Simulation summary

compound, symmetry, theory, compression modulus [GPa], experiment
tetragonal In7 Pd2 Sc1, "I4/mmm, no. 139", SevenNet-0 (machine-learned potential), 63, -
trigonal Ba1 Ir2 O6, "P-31m, no. 162", r²SCAN, 96, -
AuI2, C2/m, r²SCAN+rVV10, 20, -
tetragonal Sb1 Sn2 Sr1, "P4/mmm, no. 123", r²SCAN+rVV10, 48, -
triclinic Al1 Nb1 W10, "P-1, no. 2", PET-MAD-S 1.6 (machine-learned potential), 219, -
tetragonal Al1 In1 Mg1 S4, "P4122, no. 91", r²SCAN+rVV10, 85, -
alpha-DyAl3, -, r²SCAN, 81, -
tetragonal Cd1 Pt5 Sb1, "P4/mmm, no. 123", PET-OMat-S (machine-learned potential), 168, -
Gd3BiO7, P-1, r²SCAN, 147, -
tetragonal Cu1 Ni2 Ti1, "I4/mmm, no. 139", r²SCAN, 195, -
calcite-type MgCO3, -, "PBEsol, Reuss's bound at 300 K, on the crystal relaxed again in that", 99, "bulk modulus = 111 GPa (calcite-type rhombohedral, single crystal, single-crystal XRD under pressure)"
rock-salt TiN, Fm-3m, "PBEsol, Reuss's bound at 300 K, on the crystal relaxed again in that", 289, bulk modulus = 318 GPa (rock-salt)